Computed values

Sr2PdO3 (Immm) was studied in GGA-PBEsol (remark: without LO-TO splitting), where its top optical phonon equals 648 cm-1.

Within MACE-MPA-0 (machine-learned potential), Ba2 Bi1 O6 Sc1 (No. 123) is found to have a bulk modulus of 107 GPa.

Co1 Mn1 S2 (No. 26) was studied in r²SCAN+rVV10, where its energy of formation equals -0.77 eV/atom.

manganese sulfide (No. 194) was studied in r²SCAN+rVV10, averaged at 300 K, where its mean hole mass equals 0.44 mₑ.

Ag1 Te2 Tm1 (No. 141) was studied in r²SCAN+rVV10 (remark: 4f moments left out), where its net moment equals 0.00 μB/atom.

Within GGA-PBEsol, chalcopyrite CaGeN2 is found to have a mean linear thermal expansion at 300 K in the full quasi-harmonic approximation by PBEsol of 7.4 10⁻⁶/K and a share of the other modes' expansion at 300 K that stiffening modes cancel, by PBEsol of 11 %.

N3 Re1 W2 (No. 123) was studied in r²SCAN, where its net moment equals 0.00 μB/atom.

Ba1 Cr1 O3 (No. 127) was studied in r²SCAN+U, where its density equals 6.51 g/cm³.

antiperovskite Ca3NSb (+2.4% uniaxial strain along [001]) was studied in GGA-PBEsol, where its volume equals 22.5 Å³/atom. Experiment gives unstrained Ca3NSb (Pm-3m) a volume of 22.87 Å³/atom (diffraction).

Dy1 In1 S3 (No. 155) was studied in r²SCAN+rVV10, where its volume equals 23.6 Å³/atom.

Within r²SCAN+rVV10, B2 K2 O6 V1 (No. 166) is found to have a volume of 11.4 Å³/atom.

lithium gadolinium tungstate (No. 13) was studied in HSE06, where its largest atomic moment equals 6.87 μB, its magnetisation equals 0.00 T and its lead of parallel spins over the best other order equals -1 meV per magnetic atom.

Within HSEsol, Ag1 B2 Cu1 S4 (No. 82) is found to have a net moment of 0.00 μB/atom.

Within r²SCAN+rVV10, K4TiSe4 (Pnma) is found to have a volume of 32.3 Å³/atom.

Fe1 Mg1 O2 (No. 12) was studied in r²SCAN+U, where its largest atomic moment equals 3.40 μB, its magnetisation equals 0.00 T and its lead of parallel spins over the best other order equals -16.7 meV per magnetic atom.

Al1 La1 Rh1 Si2 (No. 107) was studied in PET-OMat, quasi-harmonic to first order, on a structure that the potential relaxed and DFT didn't, where its mean linear thermal expansion at 300 K by a learned potential equals 12.1 10⁻⁶/K, its mean linear thermal expansion from 300 to 1000 K by a learned potential equals 12.9 10⁻⁶/K, its mean Grüneisen parameter at 300 K by a learned potential equals 1.84, its thermal pressure coefficient at 300 K by a learned potential equals 3.66 MPa/K, its thermal expansion along a at 300 K by a learned potential equals 10.3 10⁻⁶/K and its thermal expansion along b at 300 K by a learned potential equals 10.3 10⁻⁶/K.

Ga1 H1 Sn1 Sr1 (No. 156) (+1.6% biaxial strain in the (0001) plane, other dimensions held) was studied in GGA-PBE, where its energy relative to the unstrained cell equals 4.266 meV/atom and its mean in-plane stress, positive in tension equals 1.894 GPa.

Within r²SCAN, neutral indium on the scandium site (In_Sc) (site 3 of 3) in ordered Sc0.5In0.5N (No. 25) (24-atom cell, from the pure elements) is found to have a defect formation energy of 4.31 eV.

Ga1 Mn2 Rh4 Sb1 (No. 123) was studied in r²SCAN, where its density equals 10.18 g/cm³, its energy above competing phases equals -1 meV/atom, its cohesive energy equals 4.81 eV/atom and its states at Fermi level equals 0.29 per eV per atom.

Within r²SCAN+D4, silver iodide (No. 156) is found to have a calculated band gap of 1.64 eV. Experiment gives AgI (phase not stated) a band gap of 2.8 eV (direct).

ordered MgS0.875Se0.125 (No. 156) (+1% uniaxial strain along [1-100]) was studied in HSE06@PBE, where its calculated smallest direct gap equals 3.485 eV.

Within HSE06, verneite (Na2Ca3Al2F14) is found to have a calculated least direct gap of 9.65 eV.

Within GGA-PBE, dicobalt silicide (No. 225) is found to have a density of 6.61 g/cm³, an energy above competing phases of 248 meV/atom, a cohesive energy of 5.06 eV/atom and a states at Fermi level of 1.50 per eV per atom. Experiment gives Co2Si (Pnma) a density of 7.28 g/cm³ (273 K).

Within HSE06, Lu2SnSe4 (Fd-3m) is found to have a calculated least direct gap of 1.77 eV.

Within r²SCAN, LiNbO3-type magnesium titanate is found to have a density of 3.92 g/cm³, an energy above competing phases of 21 meV/atom and a cohesive energy of 6.20 eV/atom. In the lab, MgTiO3 (hexagonal, R-3) shows a density of 3.91 g/cm³.

Fe2 Mn1 Ni3 O8 (No. 8) was studied in r²SCAN, where its largest atomic moment equals 3.78 μB, its magnetisation equals 0.41 T and its lead of parallel spins over the best other order equals -163 meV per magnetic atom.

titanium dichloride (No. 164) was studied in HSE06, where its calculated band gap equals 2.67 eV.

Within r²SCAN, Cs2LuAlO4 (P21) is found to have a density of 5.55 g/cm³ and a cohesive energy of 5.38 eV/atom.

Al1 N3 Sc1 Y1 (No. 156) was studied in LDA (remark: doubtful: it includes the strain energy of another functional's geometry), where its energy of formation equals -1.91 eV/atom.

N2 Zn1 Zr1 (No. 156) was studied in r²SCAN+D4, where its volume equals 13.1 Å³/atom.

Within PBEsol on HSE06 bands + spin-orbit coupling, Rb1 S2 Y1 (No. 166) is found to have an electron mobility at 300 K (mean over directions) of 35.25 cm²/(V s), an electron mobility at 300 K (in the basal plane) of 38.60 cm²/(V s) and an electron mobility at 300 K (along c) of 28.53 cm²/(V s).

H6 I8 N2 P4 (No. 1) was studied in r²SCAN+D4, where its net moment equals 0.00 μB/atom.